Ag2NiO2 (C2/m): theory against experiment

Volume: calculated: DFT (r2SCAN) 11.94 Å³/atom; DFT (PBE) 12.47 Å³/atom; r2SCAN+rVV10 11.76 Å³/atom | experiment: 11.82 Å³/atom (diffraction)
Band gap: calculated: DFT (PBE) 0.00 eV; DFT (r2SCAN) 0.00 eV; hybrid DFT (HSE06) 0.00 eV; r2SCAN+rVV10 0.00 eV | experiment: 0 eV (a metal, no gap)